First-principles data

Na5W14O44 (space group P-1) by r2SCAN+U => ΔE_hull 10 meV atom⁻¹, N(EF) 0.05 per eV per atom, γ_bare 6.9 mJ/(mol K²), crystal density 6.63 g cm⁻³, total DOS at the Fermi energy calculated with SOC 0.08 per eV per atom
Hf2TiN3 (space group I4/mmm), temperature: 3500, phases: both by r²SCAN => melting enthalpy ΔHm at 3500 K from first-principles molecular dynamics 349.8 kJ/mol, first-principles MD volume change ΔV/V_cryst on going from the crystalline to the molten state at 3500 K 25.6 %, liquid density at 3500 K from ab initio molecular dynamics 7.95 g cm⁻³, liquid-phase Fermi-level density of states N(EF) at 3500 K from first-principles MD 0.46 per eV and atom, volume of the crystal at 3500 K from ab initio molecular dynamics 12.38 A^3/atom
Sr2ZnS3 (space group Pnma) by r²SCAN => heat capacity at constant volume (50 K) 43.2 J/(mol K), heat capacity at constant volume (100 K) 93.0 J/(mol K), heat capacity at constant volume (200 K) 130.2 J/(mol K), heat capacity at constant volume (298 K) 140.4 J/(mol K), heat capacity at constant volume (600 K) 147.0 J/(mol K), heat capacity at constant volume (1000 K) 148.8 J/(mol K)
BiAlRhO6 (space group P-31c) by r²SCAN => ΔE_hull 81 meV atom⁻¹, cohesive energy 4.69 eV atom⁻¹, N(EF) 0.27 per eV per atom, γ_bare 5.67 mJ/(mol K²), crystal density 7.30 g cm⁻³, spin-orbit-corrected formation energy per atom -1.485 eV atom⁻¹
FeNi2Te4 (space group C2/m), ε_biax = +1% in the (001) plane by PBEsol+DMFT => Sommerfeld coefficient γ 20.895 mJ/(mol K²)
CaCuMg6O8 (space group P4/mmm) by r²SCAN => ΔE_hull 100 meV atom⁻¹, cohesive energy 5.07 eV atom⁻¹, N(EF) 0.06 per eV per atom, γ_bare 2.4 mJ/(mol K²), crystal density 3.94 g cm⁻³
VO2(B) (VO2) (space group C2/m) by r2SCAN+U => ΔE_hull 8 meV atom⁻¹, N(EF) 0.25 per eV per atom, γ_bare 1.77 mJ/(mol K²), crystal density 4.03 g cm⁻³; vs experiment: density 4.05 g/cm³ (VO2(B))
Ru2Rh (space group P-6m2) by PBEsol+DMFT => Sommerfeld coefficient γ 7.530 mJ/(mol K²)
CeY4N5 (space group I4/m) by r²SCAN => vibrational contribution to the entropy at 50 K 10 J/(mol K), vibrational contribution to the entropy at 100 K 50 J/(mol K), vibrational contribution to the entropy at 200 K 145 J/(mol K), vibrational contribution to the entropy at 298 K 223 J/(mol K), vibrational contribution to the entropy at 600 K 383 J/(mol K), vibrational contribution to the entropy at 1000 K 507 J/(mol K)
Sr6IrAg (space group P-31c) by r²SCAN => ΔE_hull 31 meV atom⁻¹, cohesive energy 2.77 eV atom⁻¹, N(EF) 0.66 per eV per atom, γ_bare 12.40 mJ/(mol K²), crystal density 3.86 g cm⁻³, spin-orbit-corrected formation energy per atom -0.154 eV atom⁻¹
Fe2S3 (space group R-3c) by PBEsol+DMFT => Sommerfeld coefficient γ 7.055 mJ/(mol K²)
Ta4Nb3Co6 (space group R-3m) by r²SCAN => ΔE_hull 45 meV atom⁻¹, cohesive energy 6.24 eV atom⁻¹, N(EF) 0.88 per eV per atom, γ_bare 27.0 mJ/(mol K²), crystal density 12.14 g cm⁻³, spin-orbit-corrected formation energy per atom -0.129 eV atom⁻¹
YVS3 (space group Pnma) by r²SCAN => heat capacity at constant volume (50 K) 23.0 J/(mol K), heat capacity at constant volume (100 K) 62.5 J/(mol K), heat capacity at constant volume (200 K) 101.0 J/(mol K), heat capacity at constant volume (298 K) 113.0 J/(mol K), heat capacity at constant volume (600 K) 121.5 J/(mol K), heat capacity at constant volume (1000 K) 123.5 J/(mol K)
GdPtGe (space group Pnma) by r²SCAN => ΔE_hull 14 meV atom⁻¹, cohesive energy 5.70 eV atom⁻¹, N(EF) 0.44 per eV per atom, γ_bare 3.12 mJ/(mol K²), crystal density 11.89 g cm⁻³, spin-orbit-corrected formation energy per atom -1.161 eV atom⁻¹
Hf2WPd (space group P4/mmm) by r²SCAN => ΔE_hull 74 meV atom⁻¹, cohesive energy 6.55 eV atom⁻¹, N(EF) 0.62 per eV per atom, γ_bare 5.84 mJ/(mol K²), crystal density 14.81 g cm⁻³, spin-orbit-corrected formation energy per atom -0.344 eV atom⁻¹
YRu2Ga2B (space group P4/mmm) by PBEsol+DMFT => Sommerfeld coefficient γ 4.710 mJ/(mol K²)
Sc5Co4Ga (space group P4/mmm) by PBEsol+DMFT => Sommerfeld coefficient γ 21.43 mJ/(mol K²)
Am2Br5 (space group P21/m) by r2SCAN+rVV10 => ΔE_hull 0.0 meV atom⁻¹, cohesive energy 3.80 eV atom⁻¹, N(EF) 1.10 per eV per atom, γ_bare 18.20 mJ/(mol K²), crystal density 6.68 g cm⁻³, spin-orbit-corrected formation energy per atom -1.987 eV atom⁻¹
Ti3Cu2Al4 (space group C2/m) by r²SCAN => ΔE_hull 48 meV atom⁻¹, cohesive energy 4.40 eV atom⁻¹, N(EF) 0.57 per eV per atom, γ_bare 12.06 mJ/(mol K²), crystal density 4.67 g cm⁻³
trigonal Te by r2SCAN+rVV10 => vibrational contribution to the entropy at 50 K 10.6 J/(mol K), vibrational contribution to the entropy at 100 K 23.5 J/(mol K), vibrational contribution to the entropy at 200 K 39.4 J/(mol K), vibrational contribution to the entropy at 298 K 49.1 J/(mol K), vibrational contribution to the entropy at 600 K 66.4 J/(mol K), vibrational contribution to the entropy at 1000 K 79.1 J/(mol K); vs experiment: standard entropy 11.88 cal/(mol K) (hexagonal (trigonal symmetry), 298 K)
La4AuIn3 (space group P4/mmm) by r²SCAN => ΔE_hull 37 meV atom⁻¹, cohesive energy 3.98 eV atom⁻¹, N(EF) 0.82 per eV per atom, γ_bare 15.44 mJ/(mol K²), crystal density 7.62 g cm⁻³, spin-orbit-corrected formation energy per atom -0.690 eV atom⁻¹
WMo4 (space group I4/m) by r²SCAN => ΔE_hull 4 meV atom⁻¹, cohesive energy 6.10 eV atom⁻¹, N(EF) 0.52 per eV per atom, γ_bare 6.10 mJ/(mol K²), crystal density 12.01 g cm⁻³, spin-orbit-corrected formation energy per atom 0.005 eV atom⁻¹
BiInTaO6 (space group P42nm) by r²SCAN => ΔE_hull 99 meV atom⁻¹, cohesive energy 5.33 eV atom⁻¹, N(EF) 0.19 per eV per atom, γ_bare 4.05 mJ/(mol K²), crystal density 8.37 g cm⁻³, spin-orbit-corrected formation energy per atom -1.975 eV atom⁻¹
Al6C3N2 (space group R-3m) by r²SCAN => 300 K volume 11.32 A^3/atom, ρ(300 K) 3.01 g cm⁻³, bulk modulus without zero-point or thermal effects 178 GPa, bulk modulus (0 K) 173 GPa, bulk modulus (300 K) 172 GPa, constant-pressure heat capacity at 300 K 182 J/(mol K); vs experiment: volume 11.08 Å³/atom (diffraction), density 3.04 g/cm³
Tm6UO12 (space group R-3) by r²SCAN => heat capacity at constant volume (50 K) 74 J/(mol K), heat capacity at constant volume (100 K) 173 J/(mol K), heat capacity at constant volume (200 K) 310 J/(mol K), heat capacity at constant volume (298 K) 378 J/(mol K), heat capacity at constant volume (600 K) 445 J/(mol K), heat capacity at constant volume (1000 K) 464 J/(mol K)
Li4Ba2TlBi3 (space group P-4m2) by r2SCAN+rVV10 => ΔE_hull 49 meV atom⁻¹, cohesive energy 2.85 eV atom⁻¹, N(EF) 0.38 per eV per atom, γ_bare 8.9 mJ/(mol K²), crystal density 6.75 g cm⁻³, spin-orbit-corrected formation energy per atom -0.771 eV atom⁻¹
Ni12Sn3Te (space group P4/mmm) by r²SCAN => ΔE_hull 61 meV atom⁻¹, cohesive energy 4.32 eV atom⁻¹, N(EF) 0.47 per eV per atom, γ_bare 17.8 mJ/(mol K²), crystal density 9.79 g cm⁻³, spin-orbit-corrected formation energy per atom -0.072 eV atom⁻¹
La2MgZn4Al3 (space group P-4m2) by r²SCAN => ΔE_hull 18 meV atom⁻¹, cohesive energy 3.05 eV atom⁻¹, N(EF) 0.36 per eV per atom, γ_bare 8.4 mJ/(mol K²), crystal density 5.19 g cm⁻³
Mg2Ni7 (space group C2/m) by r²SCAN => ΔE_hull 53 meV atom⁻¹, cohesive energy 4.06 eV atom⁻¹, N(EF) 0.78 per eV per atom, γ_bare 16.65 mJ/(mol K²), crystal density 6.97 g cm⁻³
BaAgNiAl5 (space group C2/c) by PBEsol+DMFT => Sommerfeld coefficient γ 6.216 mJ/(mol K²)
Ag5Pb2O6 (space group P-31m) by r²SCAN => ΔE_hull 0.0 meV atom⁻¹, cohesive energy 3.42 eV atom⁻¹, N(EF) 0.10 per eV per atom, γ_bare 2.9 mJ/(mol K²), crystal density 8.80 g cm⁻³, spin-orbit-corrected formation energy per atom -0.529 eV atom⁻¹; vs experiment: Sommerfeld coefficient 3.42 mJ/(mol K²) (single crystal, specific heat)
CoZn (space group Pmma) by r²SCAN => ΔE_hull 89 meV atom⁻¹, cohesive energy 3.07 eV atom⁻¹, N(EF) 0.67 per eV per atom, γ_bare 3.16 mJ/(mol K²), crystal density 8.60 g cm⁻³